Computed values

At the HSE06+D3 level, Mo2SeS3 (P3m1) shows a calculated band gap of 1.14 eV. When Mo2SeS3 (alloy, P63/mmc) is measured, the optical gap is 1.79 eV (1 layer, photoluminescence).
According to r2SCAN0, HfSiGe2O8 (Cmmm, No. 65) (on the lattice of HfTiGe2O8) has a calculated band gap of 4.76 eV.